Simulation summary

We ran r²SCAN on IrGaScFeO6 (No. 156) and found that its net moment is 0.0 μB/atom.
When Gd3Ni2 (C2/m) is measured, the net moment is 4.2 μB/atom (at 5 K, by magnetisation, on a polycrystal). We ran r²SCAN on Gd3Ni2 (C2/m) and found that its net moment is 4.6 μB/atom.
We ran r²SCAN on RuSr2LiN4 (No. 11) and found that its net moment is 0.0 μB/atom.
When Cu2PtCo (No. 12) is calculated with PBEsol, the net moment is 0.4 μB/atom.
We ran r2SCAN+U on NpLi2O3 (No. 65) and found that its net moment is 0.0 μB/atom.
We ran LAK on InCo (No. 221) and found that its net moment is 0.6 μB/atom.
When inverse perovskite Ba3PbO (Pm-3m) is calculated with r2SCAN+rVV10, the net moment is 0.0 μB/atom.
We ran r²SCAN on ThO (Fm-3m) and found that its net moment is 0.0 μB/atom.
We ran HSE06 on PtIrPr (No. 74) ([100] axis strained uniaxially by -1%) and found that its net moment is 0.7 μB/atom.
When NbCoLaCaO6 (No. 7) is calculated with r2SCAN+U, the net moment is 0.0 μB/atom.
We ran r²SCAN on IrMn3H (No. 115) and found that its net moment is 0.0 μB/atom.
When SnMo7P16O56 (No. 2) is calculated with r2SCAN+U, the net moment is 0.2 μB/atom.
When Fe2WV3 (No. 123) is calculated with r²SCAN, the net moment is 0.3 μB/atom.
We ran HSE06 on Mg2ZnV2O8 (Cmce) and found that its net moment is 0.0 μB/atom.
We ran r2SCAN+U+rVV10 on MnHg2KBr8 (No. 2) and found that its net moment is 0.3 μB/atom.
When V2ZrO5 (No. 63) is calculated with r²SCAN, the net moment is 0.0 μB/atom.